DFT results

HSE06+BSE predicts that BaLa2SnO6 (space group R3, No. 146) (+1.5% [0001] uniaxial strain) (remark: doubtful) has an Eb (lowest direct exciton) of 0.484 eV and a refractive index n at 589 nm with electron-hole interaction of 2.072. r2SCAN gives Y2HfIr4Si3 (space group P-4m2, No. 115) an Y-4d N(EF) per eV per Y atom of 0.44, a Hf-5d N(EF) per eV per Hf atom of 0.50, an Ir-5d N(EF) per eV per Ir atom of 0.24 and a Si-3p N(EF) per eV per Si atom of 0.26. PBEsol predicts that Ag2CuIn (space group I4/mmm) has a Drude ħω_p (rms average over x, y and z) of 8.600 eV, a basal-plane Drude plasma energy ħω_p of 8.593 eV, an unscreened plasma frequency along c of 8.614 eV, a direction-averaged ρλ of 8.620 10⁻¹⁶ Ω m², a (ρλ)_ab of 8.555 10⁻¹⁶ Ω m² and a product of resistivity and electron mean free path along the c direction of 8.752 10⁻¹⁶ Ω m². r2SCAN gives Ba2RuCuGa6 (space group R-3m, No. 166) a Ba 5p orbital occupancy per atom of 5.9, a DOS-weighted average of E − EF over occupied Ba 5p states of -13.96 eV, a Ru 4d orbital occupancy per atom of 7.6, a DOS-weighted average of E − EF over occupied Ru 4d states of -2.47 eV, a Cu 3d orbital occupancy per atom of 9.7 and a DOS-weighted average of E − EF over occupied Cu 3d states of -3.68 eV. r2SCAN gives the Lu7Bi8AlO32(21-1) surface (space group C2, No. 5) a surface energy γ of 0.98 J/m2. r2SCAN gives interstitial aluminum (Al_i) diffusion in InGaZnO4 (space group P2/m, No. 10) (ordered crystalline, +3 charge state) (remark: r2SCAN's barrier changed by +0.46 eV from the smaller supercell to the larger, so it may not be converged in the cell's size; In r2SCAN a form with the displaced host atom further from the guest, or the host further rearranged, lies up to 0.2 eV below the lowest compact form) a migration barrier height along [0 1 0] of 1.64 eV, an upper-bound migration energy Em parallel to the (0 0 1) plane of 2.15 eV and an upper-bound migration barrier for 3D percolation of 2.67 eV. r²SCAN+rVV10 gives the Bi (01-12) (R-3m)/BaAgSb (10-10) (P6_3/mmc) interface (remark: this method failed a lab check: work of separation) a W_sep of 0.55 J/m2. r²SCAN shifted to the HSE06 gap gives AuGaS2 (space group Pc, No. 7) an index of refraction at 589 nm approximately perpendicular to the bc-plane of 2.80, a n (E ∥ b, λ = 589 nm) of 2.85 and a refractive index at 589 nm at 3° to the c axis of 2.96. r²SCAN+rVV10 predicts that InAlSe3 (space group Cmc2_1, No. 36) (at T = 300 K) has a 3rd-order/2nd-order force ratio in percent for thermal displacements with classical statistics of 18, a percentage contribution of four-phonon processes to the scattering of heat-carrying phonons of 7 and a percentage of κ_lat carried by phonon coherences of 3. HSE06 predicts that NaTi2(AsO4)3 (space group R-3c) has a calculated smallest direct gap of 4.41 eV, a density of 3.52 g/cc and a decomposition energy (negative if stable) of -24 meV atom⁻¹. PBEsol+DMFT predicts that FeIr3Ag2Rh10 (space group P4mm, No. 99) (middle dopant pair) has a largest long-lived d-shell local moment in the paramagnetic state of 2.816 μB and a largest instantaneous d-electron local moment of 2.970 μB. MACE-MPA-0 (machine-learned potential) gives Mg3VRh4 (space group P4/mmm, No. 123) a B0 of 135 GPa. HSE06 gives aluminum replacing silicon in stetindite (CeSiO4) a (+1/0) charge transition level above the VBM of 0.28 eV, a (+1/0) charge transition level below the CBM of 2.90 eV, a (0/−1) charge transition level above the VBM of 0.47 eV and a (0/−1) charge transition level below the CBM of 2.71 eV. r²SCAN+rVV10 predicts that the ZnTe (100) (F-43m)/InAs (100) (F-43m) interface, coincidence cell 3 has a minimum atom–atom separation across the interface of 2.42 Å. In experiments on Fe3Sn (P63/mmc), the volume is 13.98 Å³/atom (diffraction). r2SCAN gives Fe3Sn (space group Pm-3m, No. 221) a volume per atom of 14.0 Å³ per atom. r²SCAN+rVV10 predicts that Ca3GeTe4 (space group R3m, No. 160) has a density of 4.64 g/cc, a decomposition energy (negative if stable) of 26 meV atom⁻¹ and a cohesion energy of 4.03 eV atom⁻¹.